DFT results

zinc-blende boron nitride (BN)
functional: PBEsol
directionally averaged linear coefficient of thermal expansion (CTE) at 300 K: 1.650 ppm/K
Grüneisen parameter at 300 K: 0.834
constant-pressure heat capacity (Cp) at 300 K: 16.216 J/(mol K)
absolute entropy at 298.15 K: 6.618 J/(mol K)
measured: linear thermal expansion coefficient 1.15 10⁻⁶/K (cubic, zinc blende, X-ray measurement), heat capacity 16.6 J/(mol K) (cubic (β)); BN (phase not stated): standard entropy 3.67 cal/(mol K) (298 K)

TlYTe2 (R-3m)
functional: PBEsol
lowest optical phonon frequency at Γ (imaginary shown as negative): 48.08 cm-1
directionally averaged linear coefficient of thermal expansion (CTE) at 300 K: 17.95 ppm/K
basal-plane linear expansion coefficient α⊥ at 300 K: 15.04 ppm/K
linear thermal expansivity along c at 300 K: 23.77 ppm/K
Grüneisen parameter at 300 K: 1.579
constant-pressure heat capacity (Cp) at 300 K: 100.44 J/(mol K)

Li2Tm2Zn15 (R-3m)
functional: r2SCAN, quasi-harmonic to first order, at constant pressure, with the electrons' part, if any
CP (r²SCAN, T = 300 K): 466 J/(mol K)

delafossite copper indium oxide (CuInO2) (R-3m), at 3 GPa
functional: PBEsol
lowest optical phonon frequency at Γ (imaginary shown as negative): 124.3 cm-1
directionally averaged linear coefficient of thermal expansion (CTE) at 300 K: 3.117 ppm/K
Grüneisen parameter at 300 K: 0.528
constant-pressure heat capacity (Cp) at 300 K: 79.92 J/(mol K)
absolute entropy at 298.15 K: 95.84 J/(mol K)

CaZnPF (P4/nmm), temperature: 300
functional: self-consistent phonons (a learned potential corrected by r2SCAN, on DFT's structure as the potential relaxed it when warm)
vibrational free energy at 300 K from SCPH with an r2SCAN-corrected potential: -2.0 meV/atom
S_vib (300 K, SCPH, r2SCAN-corrected MLIP): 112.0 J/(mol K)
lowest temperature of dynamical stability from SCPH with an r2SCAN-corrected MLIP: 0.0 K

TiNbC2 (P4/mmm)
functional: PET-OMAD-S (machine-learned potential)
lowest optical phonon frequency at Γ (imaginary shown as negative): 248.6 cm-1
directionally averaged linear coefficient of thermal expansion (CTE) at 300 K: 7.295 ppm/K
basal-plane linear expansion coefficient α⊥ at 300 K: 7.536 ppm/K
linear thermal expansivity along c at 300 K: 6.812 ppm/K
Grüneisen parameter at 300 K: 1.968
constant-pressure heat capacity (Cp) at 300 K: 72.92 J/(mol K)

BaNbO2N (P4mm)
functional: a learned potential, harmonic, at constant volume, on a structure that the potential relaxed and DFT didn't
MLIP harmonic CV(298 K): 99.0 J/(mol K)

LiGa (Fd-3m)
functional: PBEsol
lowest optical phonon frequency at Γ (imaginary shown as negative): 173.5 cm-1
directionally averaged linear coefficient of thermal expansion (CTE) at 300 K: 26.86 ppm/K
Grüneisen parameter at 300 K: 1.511
constant-pressure heat capacity (Cp) at 300 K: 46.50 J/(mol K)
absolute entropy at 298.15 K: 57.12 J/(mol K)

CaGdOsH6 (F-43m), element: H
functional: a learned potential, harmonic, on a structure that the potential relaxed and DFT didn't
upper-to-lower edge frequency ratio of the lowest phonon band gap (machine-learning potential, 1 if no gap): 1.59
zero-point vibrational energy (ZPVE) from a machine-learning interatomic potential: 142.3 meV/atom
MLIP vibrational entropy S_vib at 298 K: 130.5 J/(mol K)
average vibrational frequency of H from a machine-learning potential: 1079 cm-1
√⟨u²⟩ per Cartesian direction for H at T = 298 K (machine-learned force field): 0.153 Å

Cu3Mo2O9 (P-1)
functional: harmonic phonons (r2SCAN, with PBEsol+U's Born charges)
ratio of the frequencies just above and just below the lowest phonon gap in r2SCAN (1 for a gapless spectrum): 1.02
maximum phonon frequency (r2SCAN): 977 cm-1
r2SCAN wavenumber of the lowest Γ-point optical phonon (negative when imaginary): 46 cm-1
r²SCAN-calculated harmonic lattice heat capacity Cv at 298 K: 263 J/(mol K)

NaCaP (F-43m)
functional: a learned potential, harmonic, at constant volume, on a structure that the potential relaxed and DFT didn't
MLIP harmonic CV(298 K): 69.3 J/(mol K)

gamma-magnesium silver antimonide (MgAgSb)
functional: PBEsol
lowest optical phonon frequency at Γ (imaginary shown as negative): 137.6 cm-1
directionally averaged linear coefficient of thermal expansion (CTE) at 300 K: 16.13 ppm/K
Grüneisen parameter at 300 K: 1.840
constant-pressure heat capacity (Cp) at 300 K: 74.25 J/(mol K)
absolute entropy at 298.15 K: 118.95 J/(mol K)
measured: linear thermal expansion coefficient 21 10⁻⁶/K (300 to 693 K, high-temperature powder X-ray diffraction)

rock-salt NaF (Fm-3m)
functional: PBE
directionally averaged linear coefficient of thermal expansion (CTE) at 300 K: 33.58 ppm/K
Grüneisen parameter at 300 K: 1.579
constant-pressure heat capacity (Cp) at 300 K: 47.70 J/(mol K)
absolute entropy at 298.15 K: 53.18 J/(mol K)
measured: linear thermal expansion coefficient 36 10⁻⁶/K (293 K), Grüneisen parameter 1.505 (rock salt, 298 K, from expansion, bulk modulus, heat capacity), heat capacity 11 cal/(mol K) (298 K), standard entropy 51.21 J/(mol K) (298 K)

Ti3AlB (Pm-3m)
functional: PET-OMAD-S (machine-learned potential)
lowest optical phonon frequency at Γ (imaginary shown as negative): 198.0 cm-1
directionally averaged linear coefficient of thermal expansion (CTE) at 300 K: 7.338 ppm/K
Grüneisen parameter at 300 K: 1.275
constant-pressure heat capacity (Cp) at 300 K: 103.50 J/(mol K)
absolute entropy at 298.15 K: 112.95 J/(mol K)

Tb2CdTl3 (P3m1)
functional: PBEsol, quasi-harmonic to first order, at constant pressure, with the electrons' part, if any
molar heat capacity Cp at 300 K using the PBEsol functional: 154.2 J/(mol K)

Zn2Hf5O11F2 (P1)
functional: PBEsol, quasi-harmonic to first order, at constant pressure, with the electrons' part, if any
molar heat capacity Cp at 300 K using the PBEsol functional: 400 J/(mol K)

Ba2SrSb2 (P3m1)
functional: PBEsol, harmonic
ω_upper/ω_lower for the first phonon band gap (PBEsol, 1 if none): 1
PBEsol zero-point energy: 15.0 meV/atom
phonon entropy at 298 K calculated with the PBEsol functional: 253.5 J/(mol K)

Cs2AsF5 (I4mm)
functional: a learned potential, quasi-harmonic to first order, at constant pressure, on a structure that the potential relaxed and DFT didn't
constant-pressure heat capacity at 300 K from a machine-learning potential: 192.8 J/(mol K)

C (Fd-3m)
functional: PBE
directionally averaged linear coefficient of thermal expansion (CTE) at 300 K: 1.100 ppm/K
Grüneisen parameter at 300 K: 0.770
constant-pressure heat capacity (Cp) at 300 K: 6.411 J/(mol K)
absolute entropy at 298.15 K: 2.437 J/(mol K)
measured: linear thermal expansion coefficient 1 10⁻⁶/K (diamond, 298 K), Grüneisen parameter 1.1 (diamond, derived from expansion, compressibility and heat capacity), heat capacity 6.07 J/(mol K) (diamond, 298 K), standard entropy 0.5829 cal/(mol K) (diamond, 298 K)

HoB2 (holmium diboride) (P6/mmm)
functional: PBEsol, harmonic
phonon entropy at 298 K calculated with the PBEsol functional: 52.5 J/(mol K)
PBEsol-calculated frequency of the lowest-lying cell-doubling phonon (negative for an unstable mode): 115 cm-1
GGA-PBEsol frequency of the top Gamma-point phonon excluding the LO shift: 648 cm-1
average phonon frequency (PBEsol): 398 cm-1
PBEsol zero-point energy: 74.1 meV/atom
ω_upper/ω_lower for the first phonon band gap (PBEsol, 1 if none): 1.84

LiSc3C4 (Immm)
functional: PBEsol, harmonic
ω_upper/ω_lower for the first phonon band gap (PBEsol, 1 if none): 1.04
PBEsol zero-point energy: 77.7 meV/atom
phonon entropy at 298 K calculated with the PBEsol functional: 121.6 J/(mol K)
constant-volume heat capacity at 298 K (PBEsol, harmonic approximation): 144.8 J/(mol K)

ScZnAl (Imma)
functional: PET-MAD, harmonic, at constant volume, on a structure that the potential relaxed and DFT didn't
MLIP harmonic CV(298 K): 69.0 J/(mol K)

fluorite-type PtAl2 (Fm-3m)
functional: PET-OMAD-S (machine-learned potential)
lowest optical phonon frequency at Γ (imaginary shown as negative): 239.5 cm-1
directionally averaged linear coefficient of thermal expansion (CTE) at 300 K: 7.952 ppm/K
Grüneisen parameter at 300 K: 1.442
constant-pressure heat capacity (Cp) at 300 K: 68.64 J/(mol K)
absolute entropy at 298.15 K: 86.52 J/(mol K)

Cu2Se (P43212)
functional: a learned potential, quasi-harmonic to first order, at constant pressure, on a structure that the potential relaxed and DFT didn't
constant-pressure heat capacity at 300 K from a machine-learning potential: 75.3 J/(mol K)
measured: Cu2Se (α): heat capacity 20.85 cal/(mol K) (273 to 383 K)

zinc-blende beryllium selenide (BeSe)
functional: PBEsol
directionally averaged linear coefficient of thermal expansion (CTE) at 300 K: 6.761 ppm/K
Grüneisen parameter at 300 K: 0.835
constant-pressure heat capacity (Cp) at 300 K: 39.54 J/(mol K)
absolute entropy at 298.15 K: 43.34 J/(mol K)

Na4HF3 (Pm-3m)
functional: PBEsol
directionally averaged linear coefficient of thermal expansion (CTE) at 300 K: 32.98 ppm/K
Grüneisen parameter at 300 K: 1.521
constant-pressure heat capacity (Cp) at 300 K: 175.84 J/(mol K)
absolute entropy at 298.15 K: 193.44 J/(mol K)

anatase (titanium dioxide) (TiO2), at 5 GPa
functional: PET-OMAD-S (machine-learned potential)
lowest optical phonon frequency at Γ (imaginary shown as negative): 140.2 cm-1
directionally averaged linear coefficient of thermal expansion (CTE) at 300 K: 1.503 ppm/K
Grüneisen parameter at 300 K: 0.297
constant-pressure heat capacity (Cp) at 300 K: 55.29 J/(mol K)
absolute entropy at 298.15 K: 51.18 J/(mol K)
measured: TiO2 (anatase, I41/amd) at ambient pressure: linear thermal expansion coefficient 10.2 10⁻⁶/K (polycrystal), heat capacity 56.7 J/(mol K) (298 K), standard entropy 50 J/(mol K) (298.15 K); TiO2 (rutile, P42/mnm) at ambient pressure: Grüneisen parameter 1.65 (293 K)

Nb3Sb (Pm-3n)
functional: PET-OMAD-S (machine-learned potential)
directionally averaged linear coefficient of thermal expansion (CTE) at 300 K: 8.023 ppm/K
Grüneisen parameter at 300 K: 1.825
constant-pressure heat capacity (Cp) at 300 K: 95.96 J/(mol K)
absolute entropy at 298.15 K: 131.64 J/(mol K)
measured: Nb0.75Sb0.25 (alloy, Pm-3n): heat capacity 24.45 J/(mol K) (300 K, heat-pulse calorimetry)

BaFeSi2O6 (C2/c), element: Fe
functional: PET-OMat, harmonic, at constant volume, on a structure that the potential relaxed and DFT didn't
MLIP harmonic CV(298 K): 177 J/(mol K)

TaMo2B6 (R-3m)
functional: PBEsol
directionally averaged linear coefficient of thermal expansion (CTE) at 300 K: 6.206 ppm/K
Grüneisen parameter at 300 K: 1.832
constant-pressure heat capacity (Cp) at 300 K: 152.37 J/(mol K)
absolute entropy at 298.15 K: 140.76 J/(mol K)

FrRbHfF6 (Cm), temperature: 300
functional: PET-MAD, anharmonic (SCPH), at 300 K, on a structure that the potential relaxed and DFT didn't
volume at 300 K from SCPH with a machine-learned potential: 22.38 Å3/atom
S_vib (300 K, SCPH, MLIP): 328.5 J/(mol K)

Yb2RhCu3 (R-3m)
functional: PBEsol, quasi-harmonic to first order, at constant pressure
molar heat capacity Cp at 300 K using the PBEsol functional: 151.8 J/(mol K)